Calculated properties

We ran r²SCAN+SOC on Tl$_2$PdHgCl$_6$ (C2/m) and found that its V/N is 29 Å3/atom. When ZnAlAsS (R3m) is calculated with DFT-r2SCAN, the V/N is 22 Å3/atom. We ran r²SCAN+rVV10 on NaSr2AcS4 (P2/m) and found that its V/N is 27 Å3/atom. When Zr$_2$Rh$_3$Pd$_3$ (Pmmm) is calculated with DFT-r2SCAN, the V/N is 16 Å3/atom. We ran DFT-r2SCAN on SrSc$_{34}$O$_5$N$_{30}$ (I4/m) and found that its V/N is 11 Å3/atom. When U$_4$Co$_3$PtSn$_2$ (Amm2) is calculated with SevenNet-0 (machine-learned potential), the V/N is 19 Å3/atom. When MgZr4O9 (C2/m) is calculated with DFT-r2SCAN, the V/N is 12 Å3/atom. We ran DFT-HSE06 on BaAg$_3$Pb (I4mm) and found that its V/N is 28 Å3/atom. We ran MACE-MPA-0 (machine-learned potential) on Ba$_2$N$_2$Te (C2/m) and found that its V/N is 29 Å3/atom. When RbTe$_3$ (Cmcm) is calculated with r²SCAN+rVV10, the V/N is 38 Å3/atom. We ran DFT-r2SCAN on ordered ZnS$_{0.5}$Se$_{0.5}$ (R3m) and found that its V/N is 21 Å3/atom. We ran DFT-r2SCAN on Sc$_6$Co$_2$Si (P$\bar{6}$2m) and found that its V/N is 20 Å3/atom. We ran DFT-r2SCAN on Mg$_3$MnScN$_4$ (P2$_1$/m) and found that its V/N is 12 Å3/atom. When CsCuTe (P21/m) is calculated with MACE-MPA-0 (machine-learned potential), the V/N is 44 Å3/atom. When CrFe5Al4 (P4/mmm) (+2.25% uniaxial strain along [001]) is calculated with DFT-PBEsol, the V/N is 11 Å3/atom. When Hf$_2$Nb$_3$Si$_4$ (P2$_1$/c) is calculated with DFT-r2SCAN, the V/N is 16 Å3/atom. When Ba2NdCu2NbO8 (P4/mmm, no. 123) is calculated with DFT-r2SCAN, the V/N is 13 Å3/atom. When Cs$_3$Ac$_3$PaS$_8$ (R$\bar{3}$m) is calculated with r²SCAN+rVV10, the V/N is 36 Å3/atom. When KGaSe$_2$ (I$\bar{4}$2d) is calculated with DFT-r2SCAN, the V/N is 29 Å3/atom. We ran r²SCAN+rVV10 on In2SnAs3 (Imm2) and found that its V/N is 28 Å3/atom. We ran r²SCAN+U on a chemically disordered alloy of Ti$_{2.5}$V$_{1.5}$O$_7$ (P1) and found that its V/N is 11 Å3/atom. When Rb$_2$SbB$_3$O$_8$ (P2$_1$/c) is calculated with r²SCANh, the V/N is 13 Å3/atom. As measured, it has a volume of 13.16 Å³/atom (293 K, diffraction). We ran MEAM (force field) on carborundum (Imm2) and found that its V/N is 10 Å3/atom. Experimentally, SiC (R3m) has a volume of 10.35 Å³/atom (diffraction). We ran optB88-vdW on ordered Hg$_{0.75}$Zn$_{0.25}$Te (I$\bar{4}$2m) and found that its V/N is 35 Å3/atom.